| Formula | Space group | Case | Theory | Result | experimental value |
|---|---|---|---|---|---|
| indium gallium aluminum phosphide (InGa3Al2P6) | C222, #21 | Mg_Al defect, 1 in 4 | hybrid DFT (HSE06) | calculated widest gap near the Fermi level 2.118 eV; calculated gap between filled and empty levels 0.000 eV | - |
| wolframite-type gallium orthotantalate | - | Rh_Ga defect, 1 in 4 | DFT (r2SCAN) | calculated widest gap near the Fermi level 1.986 eV; calculated gap between filled and empty levels 1.986 eV | undoped GaTaO4 (P2/c): band gap = 4.61 eV (powder, diffuse reflectance) |
| InGa2AlSb4 | P-4m2 | neutral In-on-Al antisite, 32-atom cell | r2SCAN50 | calculated widest gap near the Fermi level 2.723 eV; calculated gap between filled and empty levels 2.723 eV | - |
| K2NiF4-type C2S | - | Ni_Ca defect, 25% Ni | revPBE0 | calculated widest gap near the Fermi level 4.863 eV; calculated gap between filled and empty levels 4.863 eV; net spin moment of the cell 2 μB; largest spin moment on one atom 1.691 μB | - |
| gallium aluminum nitride (Ga5AlN6) | Pmm2, #25 | - | B3LYP | calculated widest gap near the Fermi level 3.771 eV; calculated gap between filled and empty levels 3.771 eV | - |
| β-lead(IV) oxide | P42/mnm, #136 | Mg_Pb defect, 12.5% Mg | hybrid DFT (HSE06) | calculated widest gap near the Fermi level 0.387 eV; calculated gap between filled and empty levels 0.387 eV; net spin moment of the cell 2 μB; largest spin moment on one atom 0.869 μB | undoped PbO2 (β, P42/mnm): optical gap = 1.7 eV |
| cubic diamond (carbon) | - | Co_C defect, 1 in 54 | hybrid DFT (HSE06) | calculated widest gap near the Fermi level 3.149 eV; calculated gap between filled and empty levels 0.000 eV | undoped C (diamond, Fd-3m): band gap = 5.47 eV (300 K) |
| TiSi5C6 | R3, #146 | Nb_Ti defect, 1 in 4 | hybrid DFT (HSE06) | calculated widest gap near the Fermi level 2.278 eV; calculated gap between filled and empty levels 0.000 eV | - |